Computed values

- Rb2Y2PaS6 (C2/m, No. 12): r2SCAN+rVV10 calculated energy gap 0.68 eV
- La4Cu2ZnMoO12 (C2/m, No. 12): r2SCAN+U calculated energy gap 1.91 eV
- Cd2AsI (I-42d, No. 122), pressurized to 1 GPa: optB88-vdW calculated energy gap 0.58 eV
- ScInN (P42/m, No. 84): r²SCAN calculated energy gap 0.00 eV
- V4InC2Sb (P-6m2): PBEsol+DMFT calculated energy gap 0.00 eV
- HfTiNbCu (P4mm), on the lattice of HfTiNbAu: HSEsol calculated energy gap 0.00 eV
- ordered SrSe0.25Te0.75 (Cmmm, No. 65), +2.4% strain along the [100] axis, no transverse cell relaxation: HSE calculated energy gap 2.48 eV
- PbCdS2 (P3m1, No. 156), pressurized to 2 GPa: HSE06@PBE calculated energy gap 1.67 eV
- SrIrO3 (C2/c, No. 15): HSE calculated energy gap 0.43 eV; vs experiment: SrIrO3 (Pnma): band gap 0 eV (a metal, no gap)
- CaNd2Po4 (P2/m): HSE (remark: 4f levels left out) calculated energy gap 0.82 eV
- SrCaIrRh3 (R3m, No. 160), (11-20) biaxial strain, ε = +2%: GGA-PBEsol calculated energy gap 0.00 eV
- C25H28O4 (P1): HSE calculated energy gap 4.33 eV
- Pd2CuSn4 (R-3m): GGA-PBEsol calculated energy gap 0.00 eV
- Cu2HgSiTe3Se (Cm, No. 8): HSE calculated energy gap 0.71 eV
- GaAl2As3 (P3m1), +3.6% biaxial strain in the (0001) plane: MGGAC calculated energy gap 1.68 eV
- PtAg2 (P2/m, No. 10), (100) face, 13.9 Å thick film: MS-B86bl calculated energy gap 0.00 eV